Calculated properties

compound  symmetry  case  functional  result  experimental value
tetragonal Ag₄Si  I-42m, no. 121  -  HSE  density of electronic states g(E) within roughly 0.2 eV on either side of the Fermi level 0.098 states/eV per atom; G_VRH 31.47 GPa; isotropic Young's modulus in the Voigt–Reuss–Hill (VRH) scheme 83.56 GPa; stiffness matrix element C11 98.24 GPa; stiffness matrix element C12 65.04 GPa; stiffness matrix element C13 67.39 GPa  -
monoclinic Er₂MoO₆  C2/c, no. 15  -  r²SCAN  atomic volume 12.3 Å³/atom  volume 12.58 Å³/atom (diffraction)
La2MgZn4Si3  P-4m2  -  r²SCAN  V_zz at the La nucleus -7.26 ×10²¹ V/m²; asymmetry parameter η of the La EFG tensor 0.92; La quadrupolar coupling magnitude 36.1 MHz; La NQR frequency ν_NQR (highest line) 7.04 MHz; V_zz at the Mg nucleus -2.31 ×10²¹ V/m²; asymmetry parameter η of the Mg EFG tensor 0.00  -
triclinic C₂₂H₁₄N₈O₁₄  P-1, no. 2  -  r2SCAN+rVV10  electron density-of-states effective mass 11 mₑ; conduction-band effective DOS at 300 K 9.6e+20 per cm³; CB1–CB2 separation 0.01 eV; effective mass of holes 7.9 mₑ; effective hole mass for density of states calculations 7.0 mₑ; effective DOS N_v (T = 300 K) 4.7e+20 per cm³  -
trigonal I₆KNaPa  P-31c, no. 163  -  r2SCAN+rVV10  E_VBM − E_VBM(opposite spin) 1.55 eV; opposite-spin conduction band edge above the CBM 0.50 eV  -
tetragonal AlOScY₂  P4/mmm, no. 123  -  r²SCAN  imaginary part of the interband dielectric function at 3 eV 10; imaginary part of the interband dielectric function at 5 eV 5.2  -
orthorhombic MgMnS₄Ti  Imma, no. 74  -  r²SCAN  root-mean-square displacement of titanium atoms along a at 298 K 0.118 Å; rms displacement of Ti along the b axis at 298 K 0.119 Å; Ti c-axis RMS displacement at 298 K 0.106 Å; root-mean-square displacement of sulfur atoms along a at 298 K 0.098 Å; rms displacement of S along the b axis at 298 K 0.104 Å; S c-axis RMS displacement at 298 K 0.101 Å  -
monoclinic FO₄VZr  C2/m, no. 12  300 K  r²SCAN  lattice thermal conductivity along the a axis 3.1 W m⁻¹ K⁻¹; b-direction phonon thermal conductivity k_ph 2.4 W m⁻¹ K⁻¹; lattice thermal conductivity along the c axis 2.9 W m⁻¹ K⁻¹  -